Simulation summary

bismuth dioxide in C2/c
functional: HSE06
calculated minimum vertical band gap: 2.671 eV
experimental value: optical gap = 2.0 eV (monoclinic, powder, UV-Vis diffuse reflectance)

magnesium chromate in P2₁/c, in the MgMoO₄ lattice
functional: r2SCANh+SOC
calculated minimum vertical band gap: 3.962 eV

ordered AlP₀.₄As₀.₄Sb₀.₂ in I4̄m2
functional: HSE06
calculated minimum vertical band gap: 1.776 eV

TiSiC2 in P63mc
functional: HSE06
calculated minimum vertical band gap: 1.711 eV

Be₂Cd₃STe₄ in Imm2
functional: HSEsol
calculated minimum vertical band gap: 1.722 eV

scheelite scandium vanadate, ε_biax = +2% in the (110) plane
functional: r2SCAN+D3(BJ)-ATM
calculated minimum vertical band gap: 2.616 eV
experimental value: unstrained ScVO4 (I41/amd): optical gap = 3.49 eV (77 K, lowest band of the luminescence excitation spectrum)

tetragonal yttrium niobate, external pressure of 8 GPa
functional: HSE06
calculated minimum vertical band gap: 5.784 eV
experimental value: YNbO4 (monoclinic fergusonite, C2/c) at ambient pressure: band gap = 4.55 eV (powder, UV-vis diffuse reflectance)

Ba₄Hf₃O₁₀ in I4/mmm
functional: r2SCAN0
calculated minimum vertical band gap: 6.424 eV

ordered MgS₀.₅Se₀.₅ in P3m1
functional: HSE06
calculated minimum vertical band gap: 3.889 eV

ordered AlAs₀.₈Sb₀.₂ in Imm2, ε_biax = +2.4% in the (001) plane
functional: HSE06
calculated minimum vertical band gap: 1.609 eV
strain energy per atom: 9.350 meV per atom
mean in-plane normal stress in the tension-positive convention: 2.516 GPa

Ba₅Ta₄O₁₅ in P3̄m1, +1.6% [11̄00] uniaxial strain, lateral dimensions fixed
functional: PBEsol
calculated minimum vertical band gap: 3.090 eV

rock-salt yttrium nitride, ε_biax = +0.8% in the (110) plane
functional: QSGW
calculated minimum vertical band gap: 1.853 eV
experimental value: unstrained YN (Fm-3m): smallest direct gap = 1.45 eV (powder, optical absorption edge)

Hf₂ZrSnO₈ in P4̄2m
functional: HSE06
calculated minimum vertical band gap: 5.759 eV
median energy of optical transitions: 10.37 eV

SrBi₂SnO₆ in R3
functional: HSE06
calculated minimum vertical band gap: 4.211 eV

ordered CdS₀.₂₅Se₀.₅Te₀.₂₅ in I4̄2m, (100) facet, 15.3 Å thick film
functional: HISS
remark: doubtful: the cell's symmetry or starting geometry may have kept it from a lower structure
calculated minimum vertical band gap: 1.362 eV

ordered Cd₀.₅Mg₀.₅Se in Cmc2₁
functional: r²SCAN
calculated minimum vertical band gap: 1.165 eV